Computed values

According to hybrid DFT (HSE06), Na2PbVCl8 (space group P2/m) has a sizes of the largest moments within atomic spheres (V) of 1.62 μB, a sizes of the largest moments within atomic spheres (Pb) of 0.14 μB and a sizes of the largest moments within atomic spheres (Cl) of 0.12 μB.

According to hybrid DFT (HSE06), lead ytterbium selenide (PbYb₂Se₄) (space group Pnma) has a sizes of the largest moments within atomic spheres (Yb) of 0.96 μB.

At the hybrid DFT (HSE06) level, Co4InO8 (space group C2/m) shows a sizes of the largest moments within atomic spheres (Co) of 0.92 μB.

At the hybrid DFT (HSE06) level, Fe₂O(SO₄)₂ (space group C2/m) shows a sizes of the largest moments within atomic spheres (Fe) of 4.02 μB.

Measurements on BaCu4TiO(PO4)4 (P4212) find an ordered moment of 0.8 μB (for Cu, on each Cu site, at 1.5 K, by neutron diffraction, on a powder). At the hybrid DFT (HSE06) level, BaCu4TiO(PO4)4 (space group P4212) shows a sizes of the largest moments within atomic spheres (Cu) of 0.77 μB.

At the hybrid DFT (HSE06) level, BaLaMnNbO₆ (space group P1) shows a sizes of the largest moments within atomic spheres (Mn) of 4.21 μB.

At the hybrid DFT (HSE06) level, CuGa₂(SeO₃)₄ (space group P2₁/c) shows a sizes of the largest moments within atomic spheres (Cu) of 0.77 μB.

At the hybrid DFT (HSE06) level, gadolinium manganese chloride (GdMnCl₆) (space group C2) shows a sizes of the largest moments within atomic spheres (Gd) of 6.95 μB and a sizes of the largest moments within atomic spheres (Mn) of 3.73 μB.

At the hybrid DFT (HSE06) level, barium promethium molybdenum oxide (Ba₂PmMoO₆) (space group C2/m) (remark: 4f moments left out) shows a sizes of the largest moments within atomic spheres (Mo) of 0.50 μB.

According to hybrid DFT (HSE06), rubidium ytterbium sulfide (RbYbS₂) (space group R-3m) has a sizes of the largest moments within atomic spheres (Yb) of 0.97 μB.

According to hybrid DFT (HSE06), nickel iodide (NiI₃) (space group C2/m) has a sizes of the largest moments within atomic spheres (Ni) of 1.49 μB.

According to hybrid DFT (HSE06), copper palladium platinum oxide (CuPdPt₂O₆) (space group Cmmm) has a sizes of the largest moments within atomic spheres (Cu) of 0.78 μB.

At the hybrid DFT (HSE06) level, Ag₃Cl₃F (space group Cmcm) shows a sizes of the largest moments within atomic spheres (Ag) of 0.13 μB.

At the hybrid DFT (HSE06) level, Na₄Co₇(PO₄)₆ (space group Cm) shows a sizes of the largest moments within atomic spheres (Co) of 2.64 μB.

At the hybrid DFT (HSE06) level, quadruple perovskite SrCu3Fe4O12 (space group Im-3) shows a sizes of the largest moments within atomic spheres (Fe) of 3.91 μB and a sizes of the largest moments within atomic spheres (O) of 0.10 μB.

According to hybrid DFT (HSE06), Sr₁₀Mg₂Fe₃Mo₅O₃₀ (space group P-1) has a sizes of the largest moments within atomic spheres (Fe) of 3.99 μB, a sizes of the largest moments within atomic spheres (Mo) of 0.45 μB and a sizes of the largest moments within atomic spheres (O) of 0.14 μB.

According to hybrid DFT (HSE06), yttrium iron cobalt silicide (YFeCoSi₂) (space group I-4m2) has a sizes of the largest moments within atomic spheres (Fe) of 2.02 μB and a sizes of the largest moments within atomic spheres (Co) of 1.44 μB.

According to hybrid DFT (HSE06), magnesium zirconium oxide (MgZr₆O₁₂) (space group R-3) has a sizes of the largest moments within atomic spheres (Zr) of 0.12 μB.

According to hybrid DFT (HSE06), mercury indium bromide (HgIn₅Br₆) (space group C2/m) has a sizes of the largest moments within atomic spheres (In) of 0.28 μB.

According to hybrid DFT (HSE06), manganese niobium vanadium oxide (MnNbVO₆) (space group P2₁/m) has a sizes of the largest moments within atomic spheres (Mn) of 4.12 μB and a sizes of the largest moments within atomic spheres (V) of 0.10 μB.

According to hybrid DFT (HSE06), calcium magnesium manganese fluoride (CaMgMnF₆) (space group P-31c) has a sizes of the largest moments within atomic spheres (Mn) of 4.33 μB.

At the hybrid DFT (HSE06) level, lanthanum manganese americium oxide (LaMn₄Am₃O₁₂) (space group Pm) shows a sizes of the largest moments within atomic spheres (Am) of 5.43 μB and a sizes of the largest moments within atomic spheres (Mn) of 3.33 μB.

According to hybrid DFT (HSE06), platinum niobium selenide (PtNb₈Se₂₀) (space group C2/m) has a sizes of the largest moments within atomic spheres (Nb) of 0.41 μB.

At the hybrid DFT (HSE06) level, PbCrSbO₆ (space group P-31c) shows a sizes of the largest moments within atomic spheres (Cr) of 2.42 μB.

At the hybrid DFT (HSE06) level, radium gadolinium manganese oxide (RaGdMn₂O₅) (space group P4/mmm) shows a sizes of the largest moments within atomic spheres (Gd) of 6.91 μB and a sizes of the largest moments within atomic spheres (Mn) of 3.74 μB.

According to hybrid DFT (HSE06), calcium niobium oxide (Ca₃NbO₆) (space group P2₁/c) has a sizes of the largest moments within atomic spheres (O) of 0.27 μB.

At the hybrid DFT (HSE06) level, cesium gadolinium cobalt oxide (CsGdCoO₃) (space group Cmcm) shows a sizes of the largest moments within atomic spheres (Gd) of 6.87 μB, a sizes of the largest moments within atomic spheres (Co) of 2.43 μB and a sizes of the largest moments within atomic spheres (O) of 0.13 μB.

According to hybrid DFT (HSE06), potassium chromium chloride (K₃Cr₂Cl₇) (space group I4/mmm) has a sizes of the largest moments within atomic spheres (Cr) of 3.54 μB.

At the hybrid DFT (HSE06) level, potassium lead manganese fluoride (K₃PbMn₂F₉) (space group P-3m1) shows a sizes of the largest moments within atomic spheres (Mn) of 4.21 μB.

At the hybrid DFT (HSE06) level, HgCo(CO₃)₂ (space group R-3) shows a sizes of the largest moments within atomic spheres (Co) of 2.66 μB.

At the hybrid DFT (HSE06) level, francium potassium iron oxide (Fr₂K₄Fe₂O₅) (space group C2/m) shows a sizes of the largest moments within atomic spheres (Fe) of 3.24 μB and a sizes of the largest moments within atomic spheres (O) of 0.14 μB.

At the hybrid DFT (HSE06) level, silver manganese fluoride (AgMnF₆) (space group I4/mmm) shows a sizes of the largest moments within atomic spheres (Mn) of 2.57 μB and a sizes of the largest moments within atomic spheres (Ag) of 0.68 μB.